Sr2Cu4AgSb3 [No. 115] / r2SCAN / minimum Cu–Sb interatomic distance 2.56 Å / minimum Cu–Ag interatomic distance 2.63 Å / minimum Sr–Sb interatomic distance 3.39 Å
Ca2GdO3 [No. 71] / r²SCAN+rVV10 / modulus of rigidity (G) 85 GPa / Young's modulus of elasticity 210 GPa
Sr5In2 [No. 72] / r2SCAN / formation energy per atom -0.38 eV atom⁻¹
ZrTe2S6 [No. 12] / r²SCAN+rVV10 shifted to the HSE06 gap / calculated E_onset − Eg 0.11 eV / E_onset (direct absorption, α = 10/μm) 1.96 eV / direct absorption coefficient at 589 nm 23 per μm / photovoltaic efficiency limit of a 0.5 μm film from direct optical transitions 28.6 %
K2TlUSe4 [No. 10] / r²SCAN+rVV10 / energy offset ΔE to the next same-spin valence band 0.07 eV
orthorhombic SiS2, -1.5% strain along the [100] axis, no transverse cell relaxation / DD-RSH-CAM (remark: doubtful: the k-points may have missed a band edge, or a crossing of bands) / calculated energy gap 5.07 eV
Mg2Cd3SeTe4 [R3m], +2.4% biaxial strain in the (10-10) plane / HSE06 / unit-cell edge length c 56.92 Å / mass per unit volume 4.743 g/cm3 / avg. NN distance rNN 2.768 Å / minimum first-shell coordination distance d_min of Cd 2.735 Å / maximum first-shell bond length around cadmium 2.873 Å / perpendicular strain ε⊥ along the (10-10) normal -2.245 %
HfRh4Zn3 [R-3m] / r2SCAN / ρλ product along the least favorable axis 14.5 ×10⁻¹⁶ Ω m²
ordered MoSe0.5S1.5 [No. 156] / r²SCAN+rVV10 / number of electrons in occupied 4d states per Mo atom 5.2 / Mo 4d-band center vs. VBM (occupied states) -3.55 eV / number of electrons in occupied 4p states per Se atom 4.2 / Se 4p-band center vs. VBM (occupied states) -3.67 eV / number of electrons in occupied 3p states per S atom 4.3 / S 3p-band center vs. VBM (occupied states) -3.95 eV
SrBiSbO6 [P312] / r²SCAN+rVV10 / mass per unit volume 6.30 g/cm3 / signed distance to the hull of all other phases (positive above) 27 meV per atom / atomization energy per atom 4.55 eV atom⁻¹
ordered Mg0.75Zn0.25O [No. 47], O monovacancy, Wyckoff 2s, x = 0.5, y = 0, z = 0.24 / r²SCAN with HSE06 band edges (remark: further charges may be stable) / zero-phonon line for electron capture in charge state +2 2.53 eV / Franck–Condon relaxation energy on electron trapping by the +2 charge state 1.08 eV / average phonon energy for electron capture in charge state +2 59 meV / lower bound on the Huang–Rhys factor S for electron capture in charge state +2 18.4 / classical electron capture barrier for charge state +2 0.48 eV / PL band maximum ħω_max for radiative capture of a CBM electron in charge state +2 1.44 eV
MnOSe [No. 62], at a temperature of 300 K / r²SCAN+rVV10 / lattice thermal conductivity along the a axis 40 W/(m K) / lattice thermal conductivity along [010] 47 W/(m K) / lattice thermal conductivity κl in the c direction 3.0 W/(m K)
AgCu2AlO4 [No. 121] / HSE06 / maximum spin magnetic moment on a single atom 0.763 Bohr magnetons
Tl2UO2S2 [No. 12] / HSE06 / calculated direct gap Eg^dir 2.16 eV / calculated band gap including spin-orbit coupling 1.54 eV / calculated direct band gap with SOC 2.01 eV
V5Ru4Pt [No. 123] / r2SCAN / minimum V–Ru interatomic distance 2.49 Å / minimum V–Pt interatomic distance 2.75 Å
AlPS4 [No. 14] / r²SCAN + SOC / valence-band spin splitting 0.00 meV / k-linear spin-splitting coefficient of the valence band 0.00 eV Å / conduction-band spin splitting 0.00 meV / coefficient α of the linear-in-k spin splitting in the conduction band 0.00 eV Å
Ti2C [No. 162] / WC (remark: doubtful: it includes the strain energy of another functional's geometry) / formation energy per atom -0.65 eV atom⁻¹
HfRe2 [No. 194] / r2SCAN / dNN(Re–Re) 2.54 Å / minimum Hf–Re interatomic distance 3.05 Å
Ba3PdGa2 [No. 15] / r2SCAN / formation energy per atom -0.52 eV atom⁻¹
Sc3Mo4 (001) [No. 139] / PBEsol / surface energy σ 0.85 J/m^2
Hg3Se2Cl2 [I213] / HSE06 / mass per unit volume 6.920 g/cm3 / avg. NN distance rNN 2.645 Å / lattice parameter a 9.273 Å / mean distance between the selenium site and the 3 closest atoms 2.526 Å [observed: density = 7.65 g/cm³ (cubic, X-ray density), a = 9.06 Å]
La4Ag2O [No. 139] / WC / formation energy per atom -0.91 eV atom⁻¹
Mg4TaN4 [C2/m] / r2SCAN / average volume per atom 11.9 Å3/atom
rhombohedral beta-CuCNS, ε_[11-20] = +1%, uniaxial / optPBE-vdW / average volume per atom 17.8 Å3/atom [observed: unstrained CuCNS (Pbca): volume = 16.53 Å³/atom (diffraction)]
Y2Mn7B3 [P6/mmm] / r²SCAN + SOC / magnetocrystalline anisotropy constant -1.68 MJ/m³ / magnetocrystalline anisotropy energy -0.24 meV per magnetic atom / spin magnetization μ₀M 0.77 T
FeCoNi2 [P4/mmm] / r2SCAN / formation energy per atom -0.10 eV atom⁻¹
Ba2PbIrO6 [No. 12] / r2SCAN / number of electrons in occupied 5p states per Ba atom 5.9 / Ba 5p-band center vs. VBM (occupied states) -11.81 eV / number of electrons in occupied 6s states per Pb atom 1.8 / Pb 6s-band center vs. VBM (occupied states) -5.99 eV / number of electrons in occupied 6p states per Pb atom 1.0 / Pb 6p-band center vs. VBM (occupied states) -4.32 eV
ordered ZnGa4.5Al0.5 [No. 123] / r2SCAN / free-carrier plasma frequency 11.14 eV / √⟨v_F²⟩ 14.7 ×10⁵ m/s / ρ0 × λ 6.09 ×10⁻¹⁶ Ω m² / minimum plasma energy ħω_p 10.74 eV / largest intraband plasma frequency 11.91 eV / product of resistivity and electron mean free path along the most favourable axis 5.32 ×10⁻¹⁶ Ω m²
LiYF4 (101)/CuZn (110) interface / r²SCAN+rVV10 with HSE06 band edges / ΦBn 4.09 eV
SrPd4P2 [No. 136] / r2SCAN (remark: metallic, and in good metals electrons carry most of the heat) / electronic heat conductivity λe at room temperature by the Wiedemann–Franz–Lorenz law 15 W/(m K) / Pugh's ratio B/G 2.88 / P-wave velocity VP 4.70 km s⁻¹ / vt 2.29 km s⁻¹ / average sound velocity 2.57 km s⁻¹ / T_Debye 299 K / minimum lattice thermal conductivity κ_min 0.79 W/(m K)
Y2TiN2 [No. 164] / r2SCAN / mass per unit volume 5.35 g/cm3 / signed distance to the hull of all other phases (positive above) 226 meV per atom / atomization energy per atom 5.89 eV atom⁻¹ / N(EF) 0.27 per eV per atom
W7Mn [No. 166] / r2SCAN / number of electrons in occupied 5d states per W atom 5.0 / normalized first moment of the occupied W 5d projected density of states about EF -2.98 eV / number of electrons in occupied 3d states per Mn atom 5.7 / normalized first moment of the occupied Mn 3d projected density of states about EF -2.40 eV